tetragonal spinel ZnMn2O4: calculated and measured properties

### Lattice constant a
| source | value | notes |
|---|---|---|
| revPBE+D3 | 5.716 Å | calculated |
| rev-vdW-DF2 | 5.712 Å | calculated |
| DFT-PBEsol | 5.669 Å | calculated |
| DFT-PBE | 5.732 Å | calculated |
| DFT-HSE06 | 5.701 Å | calculated |
| DFT-r2SCAN | 5.699 Å | calculated |
| r2SCANh | 5.692 Å | calculated |
| vdW-DF-cx | 5.686 Å | calculated |
| vdW-DF3-opt2 | 5.705 Å | calculated |
| rVV10 | 5.761 Å | calculated |
| PBE0 | 5.699 Å | calculated |
| BLYP | 5.786 Å | calculated |
| SCAN | 5.694 Å | calculated |
| PBE+U | 5.789 Å | calculated |
| experiment | 8.087 Å | tetragonally distorted spinel |
| experiment | 5.74 Å | hetaerolite |
| experiment | 5.72 Å | hetaerolite |
| experiment | 5.75 Å | hetaerolite |

### Volume
| source | value | notes |
|---|---|---|
| DFT-PBEsol | 10.57 Å³/atom | calculated |
| MACE-MPA-0 (machine-learned potential) | 11.51 Å³/atom | calculated |
| LAK | 11.11 Å³/atom | calculated |
| RPBE | 11.55 Å³/atom | calculated |
| r2SCAN0 | 10.61 Å³/atom | calculated |
| DFT-PBE | 11.09 Å³/atom | calculated |
| r2SCAN+U+rVV10 | 10.72 Å³/atom | calculated |
| HSE06+D3 | 10.6 Å³/atom | calculated |
| DFT-HSE06 | 10.81 Å³/atom | calculated |
| vdW-DF2 | 11.69 Å³/atom | calculated |
| optB88-vdW | 10.92 Å³/atom | calculated |
| PBE0 | 10.8 Å³/atom | calculated |
| r2SCAN+D3 | 10.66 Å³/atom | calculated |
| DFT-r2SCAN | 10.75 Å³/atom | calculated |
| experiment | 10.80 Å³/atom | diffraction |

### Highest zone-center phonon (calculated without LO-TO splitting)
| source | value | notes |
|---|---|---|
| RPBE | 622 cm⁻¹ | calculated |
| DFT (LDA) | 700 cm⁻¹ | calculated |
| DFT-PBEsol | 655 cm⁻¹ | calculated |
| DFT-r2SCAN | 675 cm⁻¹ | calculated |
| HSEsol | 709 cm⁻¹ | calculated |
| PBE0 | 696 cm⁻¹ | calculated |
| r2SCAN+rVV10 | 681 cm⁻¹ | calculated |
| DFT-PBE | 637 cm⁻¹ | calculated |
| PBEsol, harmonic, on the crystal relaxed again in that | 655 cm⁻¹ | calculated |
| revPBE+D3 | 648 cm⁻¹ | calculated |
| r2SCAN+U | 670 cm⁻¹ | calculated |
| r2SCAN+U, harmonic | 670 cm⁻¹ | calculated |
| DFT-HSE06 | 694 cm⁻¹ | calculated |
| LAK | 671 cm⁻¹ | calculated |
| experiment | 679 cm⁻¹ | tetragonal spinel, ceramic, 300 K, micro-Raman scattering |

### Density
| source | value | notes |
|---|---|---|
| DFT-r2SCAN | 5.28 g/cm³ | calculated |
| r2SCAN+U+rVV10 | 5.29 g/cm³ | calculated |
| DFT-PBE | 5.12 g/cm³ | calculated |
| DFT-PBEsol | 5.326 g/cm³ | calculated |
| r2SCAN+rVV10 | 5.34 g/cm³ | calculated |
| r2SCAN+U | 5.24 g/cm³ | calculated |
| DFT-HSE06 | 5.25 g/cm³ | calculated |
| experiment | 5.18 g/cm³ | hetaerolite |

### Lattice constant c
| source | value | notes |
|---|---|---|
| LAK | 9.366 Å | calculated |
| DFT-r2SCAN | 9.264 Å | calculated |
| rev-vdW-DF2 | 9.285 Å | calculated |
| BEEF-vdW | 9.566 Å | calculated |
| DFT-PBEsol | 9.209 Å | calculated |
| BLYP | 9.606 Å | calculated |
| r2SCAN+D4 | 9.436 Å | calculated |
| DFT-PBE | 9.456 Å | calculated |
| optB88-vdW | 9.322 Å | calculated |
| PBE0 | 9.31 Å | calculated |
| HSEsol | 9.179 Å | calculated |
| PBE+U | 9.458 Å | calculated |
| revPBE | 9.632 Å | calculated |
| DFT-HSE06 | 9.312 Å | calculated |
| experiment | 9.17 Å | hetaerolite |
| experiment | 9.225 Å | tetragonal distorted spinel |
| experiment | 9.254 Å | tetragonally distorted spinel, 298 K, face-centred pseudo-cubic cell |

### Bulk modulus
| source | value | notes |
|---|---|---|
| DFT-r2SCAN | 157 GPa | calculated |
| r2SCAN+U | 157 GPa | calculated |
| experiment | 197 GPa | powder, high-pressure X-ray diffraction |

### Band gap
| source | value | notes |
|---|---|---|
| GW (G0W0@r2SCAN) | 2.35 eV | calculated |
| BEEF-vdW | 1.04 eV | calculated |
| DFT-HSE06 | 3.09 eV | calculated |
| vdW-DF3-opt2 | 0.75 eV | calculated |
| vdW-DF2 | 0.97 eV | calculated |
| revTPSS | 0.89 eV | calculated |
| r2SCAN+D3 | 1.22 eV | calculated |
| DFT-PBEsol | 0.64 eV | calculated |
| PBE+D3 | 0.85 eV | calculated |
| PBE0 | 3.86 eV | calculated |
| SCAN | 1.46 eV | calculated |
| DFT-PBE | 0.93 eV | calculated |
| DFT-r2SCAN | 1.25 eV | calculated |
| B3LYP | 3.36 eV | calculated |
| experiment | 1.7 eV | spinel, p-type |

### Formation energy
| source | value | notes |
|---|---|---|
| PBE0 | -1.867 eV/atom | calculated |
| DFT-PBE | -1.612 eV/atom | calculated |
| revPBE+D3 | -1.553 eV/atom | calculated |
| SCAN | -1.994 eV/atom | calculated |
| vdW-DF3-opt2 | -1.78 eV/atom | calculated |
| DFT-r2SCAN | -1.993 eV/atom | calculated |
| r2SCAN+U+rVV10 | -1.966 eV/atom | calculated |
| optB88-vdW | -1.854 eV/atom | calculated |
| PBE+U | -1.904 eV/atom | calculated |
| LAK | -2.082 eV/atom | calculated |
| r2SCAN+rVV10 | -2.038 eV/atom | calculated |
| DFT-HSE06 | -1.852 eV/atom | calculated |
| DFT-PBEsol | -1.652 eV/atom | calculated |
| revTPSS | -1.635 eV/atom | calculated |
| experiment | -1337 kJ/mol, or -1.9796 eV/atom | formation enthalpy, hetaerolite, 298.15 K |